## Bi6SeO12 [R-3]
r²SCAN results
modulus of rigidity: 18 GPa
Young's modulus: 49 GPa

## Hf4CN2 [C2/m]
r²SCAN results
modulus of rigidity: 136 GPa
Young's modulus: 339 GPa

## La2Ni5Ir5 [Pmmm]
r²SCAN results
modulus of rigidity: 84.9 GPa
Young's modulus: 223 GPa
Poisson's ratio (μ): 0.32
ρ: 13.4 g/cm3
hydrostatic bulk modulus: 201 GPa
A^U: 0.10

## Ta2CrSr3O9 [P-3m1]
r2SCAN+U results
modulus of rigidity: 105 GPa
Young's modulus: 264 GPa
Poisson's ratio (μ): 0.26
ρ: 7.23 g/cm3
hydrostatic bulk modulus: 186 GPa
A^U: 0.22

## B13C2 [R-3m]
r²SCAN results
modulus of rigidity: 165 GPa
Young's modulus: 399 GPa
Poisson's ratio (μ): 0.21
ρ: 2.46 g/cm3
hydrostatic bulk modulus: 229 GPa
A^U: 0.55
observed: shear modulus = 203 GPa, Young's modulus = 480 GPa, bulk modulus = 222 GPa (trigonal boron carbide, ordered, single crystal, 293 K, single-crystal XRD in diamond anvil cell); B6.5C (alloy, R-3m): density = 2.44 g/cm³ (X-ray)

## Zn2Zr6Hf [P-1]
r²SCAN results
modulus of rigidity: 29.4 GPa
Young's modulus: 79.9 GPa
Poisson's ratio (μ): 0.36
ρ: 7.57 g/cm3
hydrostatic bulk modulus: 95.0 GPa
A^U: 3.4

## AuCrSnS3 [Cmcm]
r²SCAN results
modulus of rigidity: 31.9 GPa
Young's modulus: 81.9 GPa
Poisson's ratio (μ): 0.28
ρ: 6.19 g/cm3
hydrostatic bulk modulus: 60.5 GPa
A^U: 0.81

## ZnCo2Sc3 [P4/mmm]
r²SCAN results
modulus of rigidity: 58.6 GPa
Young's modulus: 145 GPa
Poisson's ratio (μ): 0.24
ρ: 5.30 g/cm3
hydrostatic bulk modulus: 91.1 GPa
A^U: 0.06

## C11H18N4S3 [P21]
r2SCAN+rVV10 results
modulus of rigidity: 5.3 GPa
Young's modulus: 13.8 GPa
Poisson's ratio (μ): 0.29
ρ: 1.48 g/cm3
hydrostatic bulk modulus: 10.8 GPa
A^U: 1.3

## aluminate sodalite Al6Ca4O12S
r²SCAN results
modulus of rigidity: 31.5 GPa
Young's modulus: 85.1 GPa
Poisson's ratio (μ): 0.35
ρ: 2.47 g/cm3
hydrostatic bulk modulus: 95.3 GPa
A^U: 0.33

## CuLaSi2 [Cmcm]
r²SCAN results
modulus of rigidity: 57 GPa
Young's modulus: 144 GPa

## TiZr2C3 [P-3m1]
r²SCAN results
modulus of rigidity: 172 GPa
Young's modulus: 416 GPa
Poisson's ratio (μ): 0.21
ρ: 6.09 g/cm3
hydrostatic bulk modulus: 237 GPa
A^U: 0.00

## MnNbB3 [Cmcm]
r²SCAN results
modulus of rigidity: 216 GPa
Young's modulus: 506 GPa
Poisson's ratio (μ): 0.17
ρ: 6.67 g/cm3
hydrostatic bulk modulus: 256 GPa
A^U: 0.08

## RuB [I41md]
r²SCAN results
modulus of rigidity: 148 GPa
Young's modulus: 383 GPa
Poisson's ratio (μ): 0.30
ρ: 9.18 g/cm3
hydrostatic bulk modulus: 318 GPa
A^U: 0.34
observed: RuB (P-6m2): bulk modulus = 261 GPa (powder)

## W17O47 [P2/m]
r2SCAN+U results
modulus of rigidity: 87 GPa

## CsK(OH)2 [P21]
r2SCAN+rVV10 results
modulus of rigidity: 14 GPa
Young's modulus: 35 GPa